Formula, Symmetry, System, Method, Result, expt.
RbInMo2O8, P-3m1, -, DFT-LDA, minimum optical phonon frequency ω_min at the Γ point (imaginary modes negative) -59.90 cm^-1, -
Li₂O, "Pnma, No. 62", -, r2SCAN meta-GGA, minimum optical phonon frequency ω_min at the Γ point (imaginary modes negative) 158.8 cm^-1; mean electronic dielectric constant ε∞ 2.867; mean long-wavelength refractive index 1.693, "Li2O (Fm-3m): electronic permittivity 2.68 (infrared reflectivity); Li2O (cubic, Fm-3m): refractive index 1.644 (at 589 nm, 298 K)"
Al₄NP₂Sb, "P3m1, No. 156", fixed Ga₄NP₂Sb cell, PET-OMat-S (machine-learned potential), minimum optical phonon frequency ω_min at the Γ point (imaginary modes negative) 51.48 cm^-1, -
InGaAlSb3, C2221, -, r2SCAN meta-GGA, "minimum optical phonon frequency ω_min at the Γ point (imaginary modes negative) 46.38 cm^-1; average κL at 300 K 14.79 W/m·K; κl,avg (300 K, no isotope scattering) 14.91 W/m·K", -
Ti2MoZr6N3, C2/m, -, r2SCAN meta-GGA, minimum optical phonon frequency ω_min at the Γ point (imaginary modes negative) 80.30 cm^-1, -
Pb₂HfGeN₄, "Cm, No. 8", fixed Sn₂HfGeN₄ cell, DFT (PBEsol), minimum optical phonon frequency ω_min at the Γ point (imaginary modes negative) 60.81 cm^-1, -
Ta2CrCo, Fm-3m, on the lattice of Ta2CrRu, HSE06 hybrid DFT, minimum optical phonon frequency ω_min at the Γ point (imaginary modes negative) 144.8 cm^-1, -
BaCaF2, R-3m, -0.8% uniaxial strain along [11-20], SevenNet-l3i5+D3(BJ) (machine-learned potential), minimum optical phonon frequency ω_min at the Γ point (imaginary modes negative) 89.16 cm^-1, -
CoIrAl₂Cu₂, "C2/m, No. 12", -, MACE-MPA-0 (machine-learned potential), minimum optical phonon frequency ω_min at the Γ point (imaginary modes negative) 51.13 cm^-1, -
OsO₄, "I4̄2m, No. 121", at a pressure of 8 GPa, r2SCAN+D3(BJ), minimum optical phonon frequency ω_min at the Γ point (imaginary modes negative) 194.2 cm^-1, -
Ta2NbGa2, P4/mbm, -, r2SCAN meta-GGA, minimum optical phonon frequency ω_min at the Γ point (imaginary modes negative) 76.80 cm^-1, -
β1-Cu3Al, Fm-3m, +0.75% uniaxial strain along [111], DFT (PBEsol), minimum optical phonon frequency ω_min at the Γ point (imaginary modes negative) 155.6 cm^-1, -